| Formula | Symmetry | Case | measured | Theory | Remark | Result |
|---|---|---|---|---|---|---|
| Zn3Sn2S3Se2 | R3m, #160 | - | - | vdW-DF-cx | - | DOS within ~0.2 eV of EF 0.143 states/eV per atom |
| Au2Rb5CsBr4 | C2/m, #12 | - | - | MACE-MPA-0 (machine-learned potential) | - | enthalpy of formation -1.36 eV/atom |
| Ca8Au2N3 | C2/m | - | - | r²SCAN | - | bulk elastic modulus 47 GPa |
| MoNbTiP3 | R3, #146 | - | - | GGA-PBEsol | - | min. optical phonon freq. at Γ (imag. as negative) 201.0 cm⁻¹ |
| CaSiN2 | P21/c | - | CaSiN2 (Pbca): optical gap 4.5 eV (at an unstated temperature, by diffuse reflectance) | r²SCAN | - | band gap Eg neglecting spin-orbit coupling (r2SCAN) 4.23 eV |
| Re2Mo3W3Zr4(20-1) | C2/m, #12 | - | - | r²SCAN | - | γ_surf 2.96 J/m^2 |
| PdRh3V2 | Cmmm, #65 | - | - | r²SCAN | - | G-modulus 118 GPa; Young's modulus 304 GPa; transverse contraction ratio 0.29; ρ_calc 10.5 g/cm³; bulk modulus B 242 GPa; universal anisotropy index (5G_V/GR + KV/KR − 6) 0.49 |
| TlAsO2 | Pca21, #29 | - | - | r2SCAN+rVV10 | - | G-modulus 9 GPa; Young's modulus 24 GPa |
| PdK2Cl4 | P4/mmm, #123 | - | - | r2SCAN+rVV10 | - | elastic constant C11 36.6 GPa; elastic constant C12 6.5 GPa; elastic constant C13 9.9 GPa; elastic constant C33 28.7 GPa; elastic constant C44 9.8 GPa; elastic constant C66 7.8 GPa |
| SnGeO4 | P2/c, #13 | - | - | HSE06+BSE | - | refractive index at 589 nm including excitonic effects 2.068 |
| TaSc3N4 | Cmmm, #65 | - | - | r²SCAN | metallic, and in good metals electrons carry most of the heat | PBEsol Wiedemann-Franz electronic thermal conductivity κel at 300 K 47 W/m·K; B/G 1.32; longitudinal wave speed cL 8.43 km/s; transverse wave speed cT 5.18 km/s; Debye sound velocity vD 5.71 km/s; Debye temperature (ΘD) 765 K; amorphous limit of the lattice thermal conductivity 2.1 W/m·K |
| Rb2PoBr2Cl4 | I4/m | - | - | r2SCAN+rVV10 | - | E above hull 0.0 meV per atom; cohesive energy per atom 2.88 eV/atom; ρ_calc 3.95 g/cm³; ΔHf (incl. SOC) -1.454 eV/atom |
| Sc2CuAgO4 | P-6m2, #187 | - | - | r²SCAN | - | rms displacement of O along c at 298 K 0.073 Å; √⟨u_⊥c²⟩ of O at 298 K 0.080 Å |
| Mn2TiS6 | C2/m, #12 | at a pressure of 1 GPa | - | r2SCAN-L | - | net spin moment 0.64 Bohr magnetons per atom |
| MnZrSi2 | Pbam, #55 | - | - | r²SCAN | - | net spin moment 0.00 Bohr magnetons per atom |
| TaLi7O6 | R3, #146 | Ni(Li) defect, Wyckoff site 9b, x = 0.02, y = 0.73, z = 0.56 | - | DD-RSH-CAM | further charges may be stable | (0/−) charge transition level above the VBM 7.72 eV; (0/−) charge transition level below the CBM 0.46 eV |
| Cu3Se2 | P-421m, #113 | - | - | r²SCAN | - | wavelength of the reflectance dip 620 nm; reflectivity at the dip 17 % |
| C8H20Cu3N2O14P4 | P-1, #2 | - | - | r2SCAN+rVV10 | - | elastic constant C11 40.3 GPa; elastic constant C12 23.0 GPa; elastic constant C13 26.0 GPa; elastic constant C22 119 GPa; elastic constant C23 24.8 GPa; elastic constant C33 49.8 GPa |
| SnCdAg2TeS2Se | Cm, #8 | -1.2% [010] uniaxial strain | - | r²SCAN | - | elastic strain energy 0.586 meV per atom; applied uniaxial stress (σ > 0 for tension) -0.531 GPa |
| ZnY3Te | C2/m, #12 | - | - | r2SCAN+rVV10 | - | calculated band gap with SOC 0.00 eV |
| Al3Co14Pr2 | R-3m, #166 | - | - | r²SCAN | - | ħω_p 2.85 eV; vF,rms 2.07 ×10⁵ m/s; product of resistivity and mean free path 17.7 ×10⁻¹⁶ Ω m²; lowest plasma frequency ωp 2.60 eV; max. plasma freq. 3.30 eV; ρ × λ (best axis) 14.2 ×10⁻¹⁶ Ω m² |
| RhSrN | P42/mmc, #131 | - | - | r²SCAN | - | unscreened intraband plasma energy 5.20 eV; smallest principal Drude plasma energy ħω_p 1.84 eV; lowest bulk plasmon energy 10.78 eV; LSPR quality factor −ε′/ε″ (λ = 633 nm) 0.45; αs (opaque sample) 44 % |
| MnSrGe2O6 | C2/c, #15 | - | - | r2SCAN+U | without scattering by spins | lattice thermal conductivity along the a axis at 300 K from the Boltzmann transport equation with r2SCAN+U 4.63 W/m·K; b-axis lattice thermal conductivity κl at T = 300 K from Boltzmann transport theory at the r²SCAN+U level 3.86 W/m·K; c-axis lattice thermal conductivity at 300 K from the Boltzmann transport equation with r2SCAN+U 5.05 W/m·K; lattice thermal conductivity along the most conductive direction at 300 K (BTE, r2SCAN+U) 5.20 W/m·K; average κL at 300 K without isotope scattering (r2SCAN+U, phonon BTE) 4.57 W/m·K |
| Al7NP6 | I-4m2, #119 | - | - | HSE | without LO-TO splitting | top zone-centre optical mode 549 cm⁻¹ |